Calculations on Fe2Cu2Ge4O13 (space group P2_1/m, no. 11) with r²SCAN+U yield a computed least direct gap of 2.66 eV.
With r²SCAN shifted to the HSE06 gap, we obtain for IrSnCa2O6 (space group P2_1/c, no. 14) a refractive index at 589 nm (at 5° from c) of 0.85, a refractive index at 589 nm (along b) of 1.14 and a refractive index at 589 nm (nearly perpendicular to the bc plane) of 2.26.
With r²SCAN+rVV10, we obtain for Bi2Au2PdSb2 (space group C2/m, no. 12) a mean Bader basin volume (Pd) of 19.2 Å³, a mean Bader basin volume (Au) of 23.9 Å³, a mean Bader basin volume (Bi) of 26.6 Å³ and a mean Bader basin volume (Sb) of 25.5 Å³.
With r2SCAN, we obtain for LuSF (space group R-3m, no. 166) (at T = 300 K) a frequency below which heat is carried (50%) of 53 cm-1 and a frequency below which heat is carried (90%) of 117 cm-1.
With PBEsol, we obtain for In2Au3Ag3 (space group C2, no. 5) (+1% (001) biaxial strain) a mean in-plane stress, positive in tension of 0.917 GPa.
Calculations on ScRu2RhGa4 (space group R-3m) with r2SCAN yield a permittivity at 633 nm (ε1) of 2.9 and a permittivity at 633 nm (ε2) of 20.
Calculations on Sc2MnMg2S6 (space group C2/m, no. 12) (at T = 300 K) with r2SCAN yield a lattice thermal conductivity within one 100 nm grain (a) of 2.5 W/(m K), a lattice thermal conductivity within one 100 nm grain (b) of 1.9 W/(m K) and a lattice thermal conductivity within one 100 nm grain (c) of 2.0 W/(m K).
With r2SCAN, we obtain for CaGd2O4 (space group Fd-3m) an elastic constant (C11) of 159 GPa, an elastic constant (C12) of 91.6 GPa and an elastic constant (C44) of 56.6 GPa.
Calculations on TiBaLi2O4 (space group I-42m, no. 121) (+1.5% uniaxial deformation along [001], cell otherwise fixed) with PBEsol yield a lowest optical phonon at the zone centre (negative if imaginary) of 142.3 cm⁻¹, a mean electronic relative permittivity of 3.763, a long-wavelength refractive index (mean over directions) of 1.940 and a birefringence (extraordinary less ordinary index) of 0.030.
Calculations on Ba5MnN5 (space group C2/m) with r2SCAN yield a distance to the next valence band of its spin of 0.03 eV.
With r2SCAN, we obtain for Ag2F5 (space group P-1, no. 2) an effective density of valence states at 300 K of 7.6e+19 per cm³, a distance to the next valence band of its spin of 0.13 eV and a distance to the valence top of the other spin of 0.12 eV.
Calculations on ordered RbAl0.5Ga0.5S2 (space group C2, no. 5) with TASK (remark: doubtful: the cell may not be fully relaxed) yield a hole mass (harmonic mean over directions) of 2.311 m_e.
With r²SCAN with HSE06 band edges, we obtain for nitrogen at the sulfur position in HfCu2Te2S (space group C2/m, no. 12) (under the most favorable growth conditions for the defect) a formation energy with Fermi level in mid gap of 2.41 eV.
With r2SCAN, we obtain for SrMg16Al12 (space group I-43m) a volume of 20.2 Å³/atom.
When VSrO3 (Pm-3m) is measured, the shear modulus is 90 GPa and the Young's modulus is 224 GPa. Calculations on cubic VSrO3 with r2SCAN yield a shear modulus of 114 GPa and a Young's modulus of 288 GPa.
With r2SCAN, we obtain for OsIn3K3O8 (space group R-3m, no. 166) a sizes of spin moments (with spin-orbit coupling, Os) of 0.94 μB.
Calculations on Ti3RuS6 (space group R-3) with r2SCAN yield a bulk modulus of 95 GPa.
Calculations on Li5AsO (space group C2/m, no. 12) with HSE06 yield a computed band gap of 2.13 eV.
Calculations on the (111) surface of HfCuSiAs (space group P4/nmm) with r2SCAN yield a surface energy of 1.52 J/m2.
Calculations on a film of fcc Cu(111) on hexagonal SrCuAs(0001) with r²SCAN+rVV10 with HSE06 band edges (remark: this method failed a lab check: a barrier's change between two metals on one substrate) yield an electron barrier of 0.760 eV and a hole barrier of -0.235 eV.
With HSE06 + spin-orbit coupling, we obtain for electron carriers in InPSe3S (space group P1, no. 1) a Seebeck coefficient at 600 K (doping 1e+18 per cm³) of -580 μV/K, a Seebeck coefficient at 600 K (doping 1e+19 per cm³) of -383 μV/K, a Seebeck coefficient at 600 K (doping 1e+20 per cm³) of -198 μV/K and a Seebeck coefficient at 600 K (doping 1e+21 per cm³) of -80 μV/K.
With HISS, we obtain for sillenite TiBi12O20 (r2SCAN-optimized structure) a computed least direct gap of 4.47 eV.
With GFN1-xTB (tight binding), we obtain for Mo2WTaSe8 (space group P-6m2, no. 187) (+3% (0001) biaxial strain) (remark: doubtful: it relaxed to a cell whose proportions differ from the given one's by over 8%) a density of states within about 0.4 eV of the Fermi level of 0.350 states/eV per atom, an energy relative to the unstrained cell of 17.71 meV/atom and a mean in-plane stress, positive in tension of 4.623 GPa.
Calculations on CuCd2MnS4 (space group I-42m) with r2SCAN yield a volume of 22.0 Å³/atom.